First-principles data

DFT-r2SCAN gives BaPbF6 [R-3m] a nearest neighbours (Pb–F) of 2.07 Å and a nearest neighbours (Ba–F) of 2.79 Å.

r²SCAN+U predicts that CrO7RbV2 [P2/c, no. 13] has a highest phonon frequency of 1043 cm-1, a mean phonon frequency of 395 cm-1, a Debye temperature of the mean phonon frequency of 758 K, a widest phonon gap of 119 cm-1, a zero point energy of 73.5 meV/atom and an isochoric specific heat at 298 K of 0.570 J/(g K).

DFT-HSE06 predicts that Ge3Mg6SiY4 [P1, no. 1] (remark: doubtful: it includes the strain energy of another functional's geometry) has a formation energy of -0.54 eV per atom.

DFT-r2SCAN predicts that NbO12P3Zr [R3c, no. 161] has a vibrational free energy (50 K) of 93 meV/atom, a vibrational free energy (100 K) of 91 meV/atom, a vibrational free energy (200 K) of 83 meV/atom, a vibrational free energy (298 K) of 69 meV/atom, a vibrational free energy (600 K) of -5 meV/atom and a vibrational free energy (1000 K) of -154 meV/atom.

DFT-PBEsol predicts that BiMnNi6 [R-3m, no. 166] ((2+2) SL) has a density of 10.54 g/cm³, a mean distance to the nearest neighbour of 2.486 Å, a lattice constant a of 5.156 Å, a lattice constant c of 25.30 Å, a mean distance from Bi to its 12 nearest neighbours of 2.633 Å and a mean distance from Mn to its 12 nearest neighbours of 2.528 Å.

r²SCAN+rVV10 with HSE06 band edges gives a MgCl2(0001)/InSe(0001) [P6_3/mmc] junction, lattice match 2 a valence offset (film less substrate) of -3.28 eV and a conduction offset (film less substrate) of 2.60 eV.

DSH predicts that Al2GaIn3Sb6 [P2, no. 3] has a theoretical widest gap near the Fermi level of 0.943 eV and a theoretical gap between filled and empty levels of 0.943 eV.

DFT-r2SCAN predicts that Au2Mg7Pt2 [Imm2, no. 44] has a nearest neighbours (Mg–Pt) of 2.64 Å and a nearest neighbours (Mg–Au) of 2.70 Å.

DFT (LDA) predicts that CuSn3 [Pm-3m, no. 221] (remark: doubtful) has a density of states within about 0.2 eV of the Fermi level of 0.330 states/eV per atom and a mean Fermi velocity of 9.651 10⁵ m/s.

DFT-r2SCAN gives Cu6GaIn4LuO12 [P-31m, no. 162] a shear modulus of 41 GPa and a Young's modulus of 113 GPa.

DFT-r2SCAN gives Ti2V2W3 [R-3m, no. 166] a nearest neighbours (Ti–V) of 2.65 Å, a nearest neighbours (W–W) of 2.68 Å and a nearest neighbours (V–W) of 2.70 Å.

DFT-PBEsol predicts that Ca2InO6Sb [C2/m, no. 12] ((100) biaxial strain, ε = -0.8%) has a volume of 12.5 Å³ per atom.

DFT-PBEsol predicts that thortveitite (O7Sc2Si2) has a shear modulus (Hill average) of 72.49 GPa, a Young's modulus (Hill average) of 190.0 GPa, a highest zone-centre vibration of the computed cell of 1136 cm⁻¹, a Poisson's ratio (Hill average) of 0.311, a longitudinal speed of sound in a polycrystal of 8.828 km/s and a transverse speed of sound in a polycrystal of 4.626 km/s. As measured, it has a Young's modulus of 229 GPa (beta (type C), ceramic, 300 K, nanoindentation).

PET-OMAD-S (machine-learned potential) gives BiO2SY [P3m1, no. 156] (using the LaBiO2S cell parameters) a lowest optical phonon at the zone centre (negative if imaginary) of 73.14 cm⁻¹.

rev-vdW-DF2 predicts that Br6MgSn2 [C2/m, no. 12] (remark: without LO-TO splitting) has a highest zone-center phonon of 271 cm⁻¹.

r²SCAN+U predicts that Co2As2O5 [C2/c] has a magnetic moment of 0.00 μB per atom.

DFT (LDA) predicts that neutral Mg on the Al site (Mg_Al) in Al4CaMg [F-43m, no. 216] (supercell of 48 atoms) has a density of states within about 0.4 eV of the Fermi level of 0.524 states/eV per atom.

DFT-r2SCAN gives AlGeTe [R-3m, no. 166] a magnetic moment of 0.00 μB per atom.

DFT-r2SCAN predicts that MoRuP [Pnma] has a Neel temperature of 126 K, a mean field temperature of 183 K, a Curie Weiss temperature of 120 K, a magnon bandwidth of 195 meV and a fastest magnon speed of 27 km/s.

DFT-r2SCAN predicts that Hf4Ru5Y [P4/mmm, no. 123] has an elastic constant (C11) of 365 GPa, an elastic constant (C12) of 99.6 GPa, an elastic constant (C13) of 96.8 GPa, an elastic constant (C33) of 351 GPa, an elastic constant (C44) of 74.6 GPa and an elastic constant (C66) of 77.9 GPa.

DFT-r2SCAN predicts that Si4Tb2Ti3 [P4_12_12, no. 92] has a unscreened plasma energy of free electrons of 1.71 eV, a least unscreened plasma energy over polarisations of 1.31 eV, a lowest plasmon of 16.96 eV, a sunlight absorbed by an opaque piece of 50 %, a daylight through a 10 nm film of 27 % and a width of hyperbolic range of 0.00 eV.

r²SCAN and r²SCAN+rVV10 gives ordered GeSe0.25S0.75 [Pm, no. 6] a refractive indices for light polarised (at θ = 1° from z and φ = 0° from x) of 2.482, a refractive indices for light polarised (at θ = 89° from z and φ = 180° from x) of 3.675 and a refractive indices for light polarised (along b) of 4.169.

the study of a defect (r²SCAN+rVV10, against HSE06's band edges) predicts that H at an interstitial site (H_i) in As4SiSnZn2 [I-4, no. 82] has a defect's formation energy in mid-gap, under the growth that favours it of 1.82 eV.

r²SCAN+SOC predicts that SrS3 [Aea2] has a undoped Seebeck coefficient (a, 900 K) of 679 μV/K, a undoped Seebeck coefficient (b, 900 K) of 93 μV/K and a undoped Seebeck coefficient (c, 900 K) of -52 μV/K.